compound & symmetry & system & method & result & measured \\
\hline
PtPb4 & P4/nbm & (001) surface & DFT-PBE & work function 3.72 eV & - \\
gold & - & - & MACE-MPA-0 (machine-learned potential) & volume 18.1 Å³ per atom & volume 16.88 Å³/atom (293 K, diffraction) \\
AcCl$_{6}$Lu & P3 & - & hybrid DFT (HSE06) & computed least direct gap 6.34 eV & - \\
delafossite CuO$_{2}$Sc & R$\bar{3}$m & - & DFT-PBEsol & bulk modulus 150 GPa & - \\
L12 Ir$_{3}$Zr & - & - & DFT-PBEsol & density 18.20 g/cm³; mean distance to the nearest neighbour 2.782 Å; lattice constant a 3.935 Å; mean distance from the Zr site to its 12 nearest neighbours 2.782 Å & a = 3.94 Å (diffraction) \\
dihafnium silicide & I4/mcm & - & DFT-PBEsol & resistivity times mean free path, ρλ (along c) 11.18 10⁻¹⁶ Ω m² & - \\
MAB phase manganese aluminium boride & Cmmm & - & DFT (r2SCAN) & largest atomic moment 2.39 μB; magnetisation 0.00 T; size of the spin polarisation at Fermi level 0.0 %; lead of parallel spins over the best other order -126 meV per magnetic atom & ordered moment 0.71 μB (for Mn, at 1.6 K, by neutron diffraction) \\
Hg$_{2}$KSn$_{2}$ & I4/mmm & - & DFT-PBE & volume 31.6 Å³ per atom & - \\